Sc2Au2Sn in P4/mbm, neutral Sn vacancy, Sn-rich by r²SCAN (remark: Another defect let the crystal relax to a form that is 11 meV per atom lower, so the crystal is unstable at 0 K, and these numbers are for the undistorted form) → energy of formation with atoms fixed at their unrelaxed positions 2.22 eV, Δμ_tot 0.0 μB
Ni(001) on HfSiO4(100) (zircon structure) by r2SCAN+rVV10 → metal–substrate distance 1.65 Å
zinc telluride in F-43m by PBEsol on HSE06 bands+SOC → 300 K electron mobility averaged over x, y and z 1232 cm²/Vs, electron mobility parallel to the applied stress at 300 K 1232 cm²/Vs, mean electron mobility transverse to the applied stress at 300 K 1232 cm²/Vs, μh (300 K, directional average) 144.1 cm²/Vs, μh along the stress axis at 300 K 144.1 cm²/Vs, average hole mobility perpendicular to the stress at 300 K 144.1 cm²/Vs [experimental value: electron mobility = 340 cm²/(V s) (sphalerite, 298 K), hole mobility = 0.01 m²/(V s) (300 K, p-type)]
Sc3GaC in Pm-3m, neutral C vacancy, C-rich by r²SCAN → energy of formation with atoms fixed at their unrelaxed positions 2.44 eV, Δμ_tot 0.0 μB
Ca₂CdAs₂ in Cmc2₁ by r2SCAN+SOC → intrinsic Seebeck coefficient at 900 K -248 μV K⁻¹
NbPt₅Zn₄ in P4/mmm by r²SCAN → elastic stiffness C11 349 GPa, elastic stiffness C12 107 GPa, elastic stiffness C13 171 GPa, elastic stiffness C33 253 GPa, elastic stiffness C44 96.1 GPa, elastic stiffness C66 62.8 GPa
YBiO₂F₂ in P-4m2 by r²SCAN → principal EFG component Vzz at the Y site 0.78 ×10²¹ V/m², ηQ(Y) 0.00, principal EFG component Vzz at the Bi site 4.41 ×10²¹ V/m², ηQ(Bi) 0.00, Bi quadrupolar coupling constant CQ (absolute value) 45.0 MHz, highest NQR transition frequency for Bi 7.50 MHz
Sr₃GeO₅ in P4/ncc, 600 K by r²SCAN → cubic-to-harmonic force ratio in percent at classical thermal displacements 23, Γ_4ph as a percentage of Γ_total for heat-carrying phonons 23, wave-like tunneling share of κL in percent 48
ordered Ga₀.₂₅Al₀.₇₅P in P-43m, 600 K by r²SCAN → frequency below which phonons contribute 50% of κL 78 1/cm, frequency below which phonons contribute 90% of κL 195 1/cm
NH₄CH₂O₂N in Ibam by r2SCAN+rVV10 → electron DOS mass mde 0.65 m_e, 300 K effective density of conduction-band states NC 1.3e+19 cm⁻³, energy difference between the first and second conduction bands 1.02 eV, mh* 11 m_e, density of states effective mass of holes 18 m_e, effective valence band density of states (300 K) 1.9e+21 cm⁻³
WFeCo4Al2 in R-3m by MACE-MPA-0 (machine-learned potential) → V/N 12.1 Å^3/atom
Hf2VS3Te3 in P3m1 by EV93 → total magnetic moment per atom 0.14 μ_B/atom
rhombohedral Gd₆UO₁₂ by r²SCAN → total magnetic moment per atom 0.00 μ_B/atom
beta-Na₂CuP₂O₇ by r²SCAN → nearest-neighbour P–O distance 1.50 Å, nearest-neighbour Cu–O distance 1.91 Å, nearest-neighbour Na–O distance 2.30 Å
CaCoCmO₄ in I4mm by r2SCAN+U shifted to the HSE06 gap → long-wavelength index of refraction 2.26, electronic contribution to the dielectric constant 5.09, n at 589 nm 2.36, Δn (long-wavelength limit) 0.050, Δn at 589 nm 0.037, E_onset (direct absorption, α = 1/μm) 3.04 eV
B1 gallium nitride, (111)-plane biaxial strain: -1% by PET-OMat-S+D3(BJ) (machine-learned potential) → min. optical phonon freq. at Γ (imag. as negative) 254.4 1/cm
K3(S2O7)(HSO4) in P21/c by HSE06 → theoretical bandgap 7.33 eV
Rb₂MgNp₂Se₆ in C2/m by r2SCAN+rVV10 → nearest-neighbour Mg–Se distance 2.80 Å, nearest-neighbour Np–Se distance 2.83 Å, nearest-neighbour Rb–Se distance 3.42 Å
Cs₂PdC₂ in P-3m1 by r2SCAN+SOC → σaa/τ at zero doping and T = 900 K 7.7e-05 ×10¹⁸ per Ω m s, intrinsic σ/τ along c at 900 K 0.00091 ×10¹⁸ per Ω m s
W(110) deposited on HfN(001) by r2SCAN+rVV10 → work of separation 3.93 J/m², interfacial work of adhesion (bounded above by 2γ of the metal) 3.93 J/m², Young contact angle θY 89.8 °, metal–substrate distance 2.34 Å
sodium gallate in R-3m, (0001)-plane biaxial strain: +1% by r²SCAN → V/N 10.4 Å^3/atom [experimental value: unstrained NaGaO2 (Pna21): volume = 13.12 Å³/atom (diffraction)]
SrAl₂Te₄ in Cccm by r2SCAN+rVV10 → bulk modulus divided by modulus of rigidity 1.60, longitudinal wave speed cL 3.35 km s⁻¹, speed of sound (transverse waves) 1.95 km s⁻¹, Debye velocity 2.17 km s⁻¹, θ_Debye 201 K, minimal lattice thermal conductivity (k_min) 0.39 W/(m·K)
HoAs(100) [Fm-3m] grown on BAs(110) [F-43m] by r2SCAN+rVV10 → shortest interatomic distance across the interface 2.22 Å, interface dipole -0.92 eV
Ba₃SnS₄ in Pmm2 by r2SCAN+SOC → V/N 31.4 Å^3/atom
spinel CdCr2O4 in Fd-3m by r2SCAN+D3 → Cr spin moment 2.43 μB
Sc₂Mn₂Ni₁₅ in R-3m by r²SCAN → 3d orbital population per Sc atom (occupied states) 1.8, scandium 3d band centre (filled states only, Fermi level at zero) -2.48 eV, 3d orbital population per Mn atom (occupied states) 5.6, manganese 3d band centre (filled states only, Fermi level at zero) -2.93 eV, 3d orbital population per Ni atom (occupied states) 8.8, nickel 3d band centre (filled states only, Fermi level at zero) -2.17 eV
1T-vanadium ditelluride in P-3m1 by LDA (VWN) → theoretical bandgap 0.00 eV
neodymium iodate in P2₁/c by r²SCAN → electron DOS mass mde 5.4 m_e, 300 K effective density of conduction-band states NC 3.1e+20 cm⁻³, energy difference between the first and second conduction bands 0.00 eV, mh* 5.3 m_e, density of states effective mass of holes 4.5 m_e, effective valence band density of states (300 K) 2.4e+20 cm⁻³
LiSc₃Pd₄ in Im-3m by LDA → theoretical bandgap 0.00 eV
monoclinic dysprosium oxide, point defect Mg_Dy, Wyckoff 4i, x = 0.47, y = 0, z = 0.19, growth conditions giving the defect its lowest formation energy by r2SCAN with HSE06 band edges → defect formation energy ΔHD,q (q = +1, EF = EV) 1.74 eV, defect formation energy ΔHD,q (q = 0, EF = EV) 1.76 eV, defect formation energy ΔHD,q (q = -1, EF = EV) 2.72 eV
C₁₄H₁₇N₃O₂ in C2 by r2SCAN+rVV10 → 2p orbital population per N atom (occupied states) 3.0, nitrogen 2p band centre (filled states only, valence band top at zero) -5.62 eV
Bi₁₁MnF₃₆ (31-2) surface in C2 by r²SCAN (remark: perhaps lowered by a distortion) → surface energy σ 0.45 J/m²